Calculated properties

According to r2SCAN meta-GGA, B2 NiAl (Pm-3m) has a D(E) averaged from about 0.2 eV below to about 0.2 eV above E_F of 0.402 states/eV per atom, an average Fermi velocity of 7.181 10⁵ m/s, a G_Hill of 84.63 GPa, an E_Hill of 220.3 GPa, a second-order elastic constant C11 of 240.6 GPa and a second-order elastic constant C12 of 157.3 GPa. In experiments on it, the shear modulus is 76 GPa, the Young's modulus is 184 GPa (293 K), the C11 is 211.5 GPa (single crystal) and the C12 is 143 GPa (B2, single crystal, 298 K).
At the r2SCAN meta-GGA level, RhCdTeO6 (P-31c) shows a DOS effective mass m_d* of the conduction band of 6.9 m₀, an effective DOS N_c (T = 300 K) of 4.5e+20 cm^-3, a CB1–CB2 separation within the CBM spin channel of 0.00 eV, an energy of the opposite-spin conduction band minimum above the CBM of 1.79 eV, a m_h of 3.6 m₀ and a m*_DOS,h of 5.8 m₀.
At the HSE06 hybrid DFT level, Ni8MoCr (P4/m) shows a D(E) averaged from about 0.4 eV below to about 0.4 eV above E_F of 0.617 states/eV per atom, a G_Hill of 90.80 GPa, an E_Hill of 242.1 GPa, a maximum phonon frequency at Γ (simulation cell) of 280.8 cm-1, an E_mix (ref. CrNi4 and MoNi4, both I4/m) of 4.705 meV atom⁻¹ and an isotropic Poisson ratio (VRH) of 0.333.
According to r2SCAN+U, TiSc2FeO6 (P1) has an energy above the hull (EAH) of 24 meV atom⁻¹ and a ρ of 4.32 g/cm³.
According to r2SCAN+SOC, AcPdI (R-3m) has a r2SCAN band gap with spin-orbit coupling of 0.47 eV.
At the HSE06 hybrid DFT level, L12 CrPt3 (Pm-3m) (-0.75% biaxial strain in the (001) plane) shows a D(E) averaged from about 0.2 eV below to about 0.2 eV above E_F of 0.643 states/eV per atom, a spin polarization ratio near the Fermi energy of 18.26 %, a largest on-site spin moment of 3.414 μB, an energy relative to the unstrained structure of -11.70 meV atom⁻¹ and a half-trace of the in-plane stress tensor (compression negative) of -2.478 GPa. Experimentally, unstrained CrPt3 (Pm-3m) has an ordered moment of 2.22 μB (for Cr, 300 K, ordered alloy).
At the r2SCAN meta-GGA level, Cu12As4S13 (I-43m) shows a total magnetic moment per atom of 0.06 μB per atom.
According to HSE06 hybrid DFT, F substituting for O neighboring Ca substituting for Hf in monoclinic HfO2 (remark: the host may rearrange around Ca_Hf–F_O(+1); the host may rearrange around Ca_Hf(0)) has an E_b (Ca_Hf^0 + F_O^1+ ⇌ (Ca_Hf-F_O)^1+, positive if bound) of 0.47 eV.